Formula  Space group  System  Theory  Remark  Result  lab value
calcite-type vanadium borate  -  -  r²SCAN+rVV10  -  net magnetization 0.40 Bohr magnetons per atom  saturation moment per atom 0.362 μB (single crystal, static magnetisation)
GeO2, doped with 10^15.2 cm⁻³ Al, grown at 800 °C with anion share 1 and 10^−1 bar of hydrogen, annealed at 750 °C  -  -  VASP (PBEsol)  hydrogen from H2 or its compound with the anion, whichever gives it the lower chemical potential  E_F at 300 K 0.263 eV; thermal ionisation energy of the acceptor 0.112 eV; supersaturation Δμ -1.85 eV  -
BaSrEr2Se4S  Cmcm  -  PBE  -  theoretical density 5.80 g/cm^3  -
calcium chloride  R-3m  isolated sheet, 1 layer  rev-vdW-DF2  -  cleaving energy 0.17 J/m2  -
lanthanum oxyiodide  P4/nmm  -  vdW-DF3-opt2  -  calculated bandgap energy 3.15 eV  band gap 4.82 eV (powder, diffuse reflectance)
A-site-ordered perovskite LaCu3Fe4O12  -  double counting: following, kelvin: 600  PBEsol+DMFT at 600 K  -  magnetic-ion PDOS normalized to the total DOS at the poorer DMFT gap edge (0 when the gap is absent or determined by a wide band) 0.0 %  -
LuAlF6  P21/c  -  r2SCAN  -  low-frequency dielectric constant 5.3  -
Mn2Ir  I41/amd  -  r2SCAN  -  net magnetization 0.00 Bohr magnetons per atom  -